According to r2SCAN, Sc5PdIn4 (space group P4/mmm, #123) has an electronic DOS at the Fermi energy of 0.58 per eV per atom.

According to r2SCAN+rVV10, TlBaNpS4 (space group I4mm, #107) has an absolute value of the spin moment μ_S at the Np site (SOC included) of 2.09 μB.

At the r2SCAN shifted to the HSE06 gap level, CaAgW2O8 (space group P-1, #2) shows a photon energy hν at the 10 per micron onset of direct absorption of 1.90 eV and an ideal PCE at 0.5 μm absorber thickness (direct transitions only) of 17.8 %.

Measurements on TaF5 (C2/m) find a volume of 14.23 Å³/atom (diffraction). According to r2SCAN+rVV10, TaF5 (space group Cc, #9) has a cell volume per atom of 13.1 Å3/atom.

According to r2SCAN, La2Cu5Ga (space group Cmcm, #63) has a free-carrier plasma energy without interband screening of 3.27 eV, a smallest principal Drude plasma energy ħω_p of 2.50 eV, a lowest plasmon energy of 12.33 eV, a plasmonic quality factor −ε_1/ε_2 at 633 nm of 0.61, an absorptance averaged over the solar spectrum in the opaque limit of 35 % and a visible light transmission (VLT) through a 10 nm film of 33 %.

At the HSE06 level, holes in NaNdSe2 (space group R-3m) shows a Seebeck coefficient (1e+18 cm⁻³ doping, 900 K) of 747 μV K⁻¹, a Seebeck coefficient (1e+19 cm⁻³ doping, 900 K) of 548 μV K⁻¹, a Seebeck coefficient (1e+20 cm⁻³ doping, 900 K) of 351 μV K⁻¹ and a Seebeck coefficient (1e+21 cm⁻³ doping, 900 K) of 164 μV K⁻¹.

At the r2SCAN level, LiLuF4 (space group I41/a, #88) (at 600 kelvin) shows a cubic anharmonicity of the forces at classical thermal amplitudes as a percentage of the harmonic term of 27, a percent 4-phonon contribution to τ⁻¹ of heat-carrying phonons of 12 and a coherence contribution to lattice thermal conductivity in percent of 22.

At the HSE06 level, Be2SnSiP4 (space group I-4, #82) shows an ion-clamped dielectric constant of 8.93, a refractive index of 2.99, a birefringence of 0.037, a normal-incidence reflectivity from ε_∞ of 0.249 and an electronic contribution to the polarizability of 25.3 Å³ per formula unit.

According to r2SCAN, ordered Sn0.5Si0.5F3 (space group C2/c, #15) has a hole band mass in a direction inclined at 3° to [100] of 1.4 m_e, an effective mass of holes at 3° to the ab-plane normal of 8.2 m_e and a hole effective mass along the b axis of 11 m_e.

At the r2SCAN level, GdClF2 (space group Cmcm, #63) shows a net magnetic moment μ of 1.75 Bohr magnetons per atom.

According to r2SCAN+rVV10, Y3Bi2Te (space group P-3m1, #164) has an electronic DOS at the Fermi energy of 0.30 per eV per atom.

At the r2SCAN+rVV10 level, a hexagonal Nb2GaC(10-10)/tetragonal YPO4(100) stack shows a shortest distance across the interface of 2.11 Å and a dipole potential step across the interface of 0.437 eV.

At the r2SCAN level, Y4ZnC2Bi (space group P-6m2, #187) shows a compression modulus of 77 GPa.

At the SevenNet-0 (machine-learned potential) level, double perovskite LiLa2NbO6 (+1.2% isotropic strain within the (001) plane) shows an E(ε) − E(0) of 1.672 meV/atom and an average in-plane stress (tensile positive) of 1.656 GPa.

According to r2SCAN+rVV10 with HSE06 band edges, N on O's site in PtO2 (space group P63mc) (site 2b at 1/3 2/3 0.39) has a number of unpaired electrons in the +1 charge state of 0.00, a number of unpaired electrons in the 0 charge state of 1 and a number of unpaired electrons in the -1 charge state of 0.00.

According to r2SCAN, a (14-50) slab of Y3IrPd3 (space group R-3, #148) has a surface energy per unit area of 1.35 J/m².